## SrPtF6 [Fm-3m], +4.5% biaxial strain in the (001) plane
DSH results
calculated smallest valence-to-conduction band gap at the same k-point: 9.273 eV

## m-LaNbO4
vdW-DF2 results
calculated smallest valence-to-conduction band gap at the same k-point: 3.853 eV
observed: band gap = 4.35 eV (monoclinic fergusonite, powder, UV-vis diffuse reflectance)

## Mn2GeS4 [I-42m], on the lattice of Mn2GeSe4
PBEsol results
calculated smallest valence-to-conduction band gap at the same k-point: 1.495 eV

## BAl3P2As2 [Pmm2]
evGW@r2SCAN results
calculated smallest valence-to-conduction band gap at the same k-point: 1.683 eV

## LiAg2TaSe4 [P-42m]
MS-B86bl results
calculated smallest valence-to-conduction band gap at the same k-point: 1.730 eV

## Rb2PbCl4 [C2/m]
HSE06 results
calculated smallest valence-to-conduction band gap at the same k-point: 4.476 eV

## SiTe2 [I-42d], +1.6% uniaxial strain along [001]
PBEsol results
calculated smallest valence-to-conduction band gap at the same k-point: 1.250 eV

## C16H2Br2F10N4 [P-1]
evGW0@r2SCAN results
calculated smallest valence-to-conduction band gap at the same k-point: 4.888 eV

## Fr3CsPt2H4 [Amm2], +3% biaxial strain in the (100) plane, other dimensions held
r2SCAN-L results
calculated smallest valence-to-conduction band gap at the same k-point: 1.464 eV

## InAl2Sb3 [C2]
HSE06 results
calculated smallest valence-to-conduction band gap at the same k-point: 1.542 eV

## C6H2F4 [P21/c], at 6 GPa
HSE06+D3(BJ) results
calculated smallest valence-to-conduction band gap at the same k-point: 5.251 eV

## Mg3Cd3S4Se2 [P4mm]
HSE12 results
calculated smallest valence-to-conduction band gap at the same k-point: 2.442 eV

## Y3Sc3Al2N8 [R3m], -0.75% uniaxial strain along [1-100]
HSE06 results
calculated smallest valence-to-conduction band gap at the same k-point: 1.822 eV
energy relative to the unstrained structure: 0.603 meV/atom
σ (uniaxial, tension positive): -2.222 GPa

## AgGaGeSe4 [I-4], +2.4% uniaxial strain along [100]
GW (G0W0 from HSE06) results
calculated smallest valence-to-conduction band gap at the same k-point: 2.565 eV
observed: unstrained Ag0.5Ga0.5Ge0.5Se2 (alloy, I-42d): band gap = 1.86 eV

## CsLiGeF6 [P312], +3% biaxial strain in the (0001) plane, other dimensions held
r2SCAN results
calculated smallest valence-to-conduction band gap at the same k-point: 7.133 eV

## Cd3Hg2Zn3S8 [P3m1]
HSE06 results
calculated smallest valence-to-conduction band gap at the same k-point: 1.595 eV

## ordered In0.4Ga0.6N [Imm2]
PBEsol results
calculated smallest valence-to-conduction band gap at the same k-point: 0.446 eV
observed: In0.4Ga0.6N (alloy, P63mc): band gap = 2.05 eV (film, optical transmission)

## RbMgSbI6 [P312], at 2 GPa
RS-DDH results
calculated smallest valence-to-conduction band gap at the same k-point: 3.418 eV